compound & space group & case & lab value & theory & remark & result \\
\hline
wurtzite GaAs & P6$_{3}$mc, hexagonal & -1.5% biaxial strain in the (11-20) plane & unstrained GaAs (F-43m): volume 22.59 Å³/atom (diffraction) & DFT-HSE06 & - & cell volume per atom 22.4 Å^3/atom \\
monoclinic Na$_{4}$P$_{2}$S$_{6}$ & C2/m, monoclinic & - & - & DFT-r2SCAN & - & density-of-states mass of conduction electrons 0.77 mₑ; N$_{c}$ at room temperature 1.7e+19 per cm³; CB1–CB2 separation 0.70 eV; hole mass 1.7 mₑ; hole density-of-states effective mass 3.0 mₑ; effective valence band density of states (300 K) 1.3e+20 per cm³ \\
trigonal RbHoSnI$_{6}$ & P312, trigonal & - & - & r2SCAN+rVV10 & 4f levels left out & E$_{hull}$ 32 meV per atom; density 4.51 g cm⁻³; formation energy per atom including spin-orbit coupling -1.234 eV atom⁻¹ \\
Li5MnN4 & Pmmn & - & - & DFT-r2SCAN & - & E$_{hull}$ 19 meV per atom; cohesive energy (E$_{coh}$) 3.62 eV atom⁻¹; density 2.47 g cm⁻³ \\
monoclinic NaAgVBr$_{6}$ & C2, monoclinic & - & - & r2SCAN+U+rVV10 & - & density-of-states mass of conduction electrons 1.8 mₑ; N$_{c}$ at room temperature 5.9e+19 per cm³; energy of the next same-spin conduction band above the lowest conduction band 0.85 eV; exchange splitting between the conduction band minima of the two spin channels 2.21 eV; hole mass 1.8 mₑ; hole density-of-states effective mass 3.2 mₑ \\
tetragonal YNi$_{4}$As$_{2}$ & P4$_{2}$/mnm, tetragonal & - & - & DFT-r2SCAN & - & real part ε$_{1}$ of the complex permittivity for 633 nm light -2.3; absorptive part ε$_{2}$ of the complex permittivity for 633 nm light 15 \\
Sc2Mg3Al3 & Pm & - & - & DFT-r2SCAN & - & ε$_{2}$ at 0.5 eV excluding the intraband (Drude) term 52; ε$_{2}$ at 0.75 eV excluding the intraband (Drude) term 35; ε$_{2}$ at 1 eV excluding the intraband (Drude) term 35; ε$_{2}$ at 1.25 eV excluding the intraband (Drude) term 32; ε$_{2}$ at 1.5 eV excluding the intraband (Drude) term 29; ε$_{2}$ at 2 eV excluding the intraband (Drude) term 21 \\
trigonal TiW$_{2}$Mo$_{2}$C$_{5}$ & P3m1, trigonal & - & - & SCAN & - & enthalpy of formation -0.16 eV atom⁻¹ \\
TlLaI & P-3m1 & - & - & DFT-HSE06 & - & calculated direct band gap 1.20 eV; calculated band gap with SOC 0.39 eV; calculated minimum direct band gap with spin-orbit coupling 0.77 eV \\
rhombohedral Ag$_{3}$AsO$_{4}$ & R3c, rhombohedral & - & - & DFT-r2SCAN & - & wavenumber of the most intense infrared band 745 cm-1; absolute infrared intensity of the most intense band 1175 km/mol; summed IR intensity ΣI_IR 3229 km/mol; max. polar LO freq. 813 cm-1 \\
AgVF6 & C2/m & - & - & r2SCAN with spin–orbit coupling & The undoped crystal's own electrons and holes change the coefficient by 10 μV/K or more up to 10¹⁹ per cm³ at 900 K, and the second set's often at heavier doping and lower temperature too. Those values hang on the gap, and on giving electrons and holes the same relaxation time. r2SCAN usually makes a gap too narrow. HSE06 gives these bands a gap of 2.10 eV & undoped electrical conductivity over relaxation time along the best-conducting direction at 600 K 0.0011 ×10¹⁸ per Ω m s; undoped electrical conductivity over relaxation time along the best-conducting direction at 900 K 0.046 ×10¹⁸ per Ω m s; σ/τ (no doping, second principal direction, T = 600 K) 0.00081 ×10¹⁸ per Ω m s; σ/τ (no doping, second principal direction, T = 900 K) 0.034 ×10¹⁸ per Ω m s; undoped electrical conductivity normalised by relaxation time τ (third principal axis, 600 K) 0.00018 ×10¹⁸ per Ω m s; undoped electrical conductivity normalised by relaxation time τ (third principal axis, 900 K) 0.0099 ×10¹⁸ per Ω m s \\
orthorhombic RbPuBr$_{3}$ & Pnma, orthorhombic & - & - & r2SCAN+U & - & saturation magnetization 0.40 T \\
BaRh6As4 & P-6m2 & - & - & DFT-r2SCAN & - & ε$_{2}$ at 3 eV excluding the intraband (Drude) term 14; ε$_{2}$ at 5 eV excluding the intraband (Drude) term 8.4 \\
Pt2ZrO6 & P-31m & - & - & DFT-r2SCAN & - & ε$_{∞}$ 7.22; ε$_{ionic}$ 10.9; index of refraction 2.69; linear birefringence 0.297; reflectivity below the band gap 0.209; electronic polarizability α$_{e}$ 16.7 Å³ per formula unit \\
monoclinic Y$_{2}$WO$_{6}$ & - & - & - & DFT-r2SCAN & - & single-crystal elastic constant C11 256 GPa; single-crystal elastic constant C12 104 GPa; single-crystal elastic constant C13 113 GPa; single-crystal elastic constant C22 310 GPa; single-crystal elastic constant C23 115 GPa; single-crystal elastic constant C33 268 GPa \\
orthorhombic MnCoPtNi & Pmmm, orthorhombic & - & - & DFT (LDA) & - & magnetization M 1.34 μB per atom \\
tetragonal FeCo$_{8}$ & I4/mmm, tetragonal & (100) slab & - & DFT-r2SCAN & - & surface energy per unit area 2.69 J m⁻² \\
triclinic Sc(OH)Br$_{2}$·5H$_{2}$O & P$\bar{1}$, triclinic & - & - & r2SCAN+rVV10 shifted to the HSE06 gap & - & static index of refraction (electronic only) 1.62; ε$_{∞}$ 2.61; refractive index n (λ = 589 nm) 1.64; birefringence in the long-wavelength limit 0.079; birefringence Δn at 589 nm 0.082; ν$_{d}$ 45 \\
monoclinic Li$_{2}$HgS$_{2}$ & C2/m, monoclinic & - & - & DFT-r2SCAN & - & density-of-states mass of conduction electrons 0.65 mₑ; N$_{c}$ at room temperature 1.3e+19 per cm³; CB1–CB2 separation 0.27 eV; hole mass 1.3 mₑ; hole density-of-states effective mass 2.4 mₑ; effective valence band density of states (300 K) 9.2e+19 per cm³ \\
orthorhombic NaCaVO$_{4}$ & Cmcm, orthorhombic & - & - & DFT-r2SCAN & has imaginary modes; without LO-TO splitting & maximum zone-center phonon frequency (no LO-TO splitting) 887 cm-1 \\
orthorhombic Ba$_{2}$BiInS$_{5}$ & Cmc2$_{1}$, orthorhombic & (100) slab, outermost layer Ba$_{2}$BiInS$_{5}$, subsurface Ba$_{2}$BiInS$_{5}$ & - & r2SCAN+rVV10 & - & E − E$_{VBM}$ of occupied surface states 0.11 eV; direction-averaged surface stress (tensile positive) 0.0 N/m \\
rhombohedral AuVF$_{6}$ & R$\bar{3}$, rhombohedral & +1% uniaxial strain along [0001] & - & PBEsol+U & - & cell volume per atom 13.0 Å^3/atom \\
rhombohedral Ir$_{2}$PdSn$_{4}$ & R$\bar{3}$m, rhombohedral & (10$\bar{1}$1) slab, 10.8 Å film & - & MS-PBEl & doubtful: it includes the strain energy of another functional's geometry & surface energy per unit area 0.99 J m⁻² \\
R-3c AlF3(01-12) on P63/mmc BaNiO3(11-20), fit 2 & - & - & - & r2SCAN+rVV10 with HSE06 band edges & - & valence band lineup (AlF$_{3}$ measured from BaNiO$_{3}$) -3.25 eV; conduction band lineup (AlF$_{3}$ measured from BaNiO$_{3}$) 4.30 eV \\
hexagonal Ba$_{2}$Si & P$\bar{6}$2m, hexagonal & - & - & DFT-r2SCAN & - & cell volume per atom 38.2 Å^3/atom \\
trigonal RbTiIO$_{6}$ & P312, trigonal & - & - & DFT-r2SCAN & - & E$_{hull}$ 22 meV per atom; cohesive energy (E$_{coh}$) 4.29 eV atom⁻¹; density 4.03 g cm⁻³; formation energy per atom including spin-orbit coupling -1.639 eV atom⁻¹ \\
ilmenite-type ZnGeO$_{3}$ & R$\bar{3}$, rhombohedral & - & - & Boltzmann equation in r2SCAN & - & off-diagonal fraction κ$_{OD}$/κ$_{L}$ at room temperature (BTE, r2SCAN) 3.87 %; κ$_{L}$,max/κ$_{L}$,min at room temperature (r2SCAN, BTE) 1.49; lowest directional κ$_{L}$ at room temperature (r2SCAN) 7.20 W/(m K); mean relative spectral width of the phonon modes at room temperature from Boltzmann transport theory at the r²SCAN level 1.80 %; average lattice thermal conductivity at room temperature from the Boltzmann transport equation with r2SCAN 9.49 W/(m K) \\
triclinic Ba$_{3}$Mo$_{2}$O$_{2}$(PO$_{4}$)$_{4}$ & P$\bar{1}$, triclinic & - & - & r2SCAN+U & - & E$_{hull}$ 0.0 meV per atom; density 4.29 g cm⁻³ \\
AgZrO3 & I4/mmm & - & - & DFT-r2SCAN & - & density 6.71 g cm⁻³; energy relative to competing phases 299 meV per atom; cohesive energy (E$_{coh}$) 5.43 eV atom⁻¹; D(E$_{F}$) 0.31 per eV per atom \\
hexagonal Co(10$\bar{1}$0)/tetragonal PbClF(001) & - & - & - & r2SCAN+rVV10 & - & shortest distance across the interface 2.28 Å; interface dipole potential -0.560 eV \\
tetragonal ZrSnSi$_{2}$O$_{8}$ & I$\bar{4}$, tetragonal & +1.5% biaxial strain in the (001) plane & - & rigid-ion Morse (force field) & - & cell volume per atom 10.1 Å^3/atom \\
hexagonal NaBrF$_{2}$ & P6$_{3}$/mmc, hexagonal & - & - & DFT-r2SCAN & - & lowest zone-center optical phonon frequency (negative if imaginary) -42.76 cm-1; orientationally averaged electronic relative permittivity ε$_{r}$,∞ 2.361; n$_{avg}$ (long-wavelength limit, mean over directions) 1.537 \\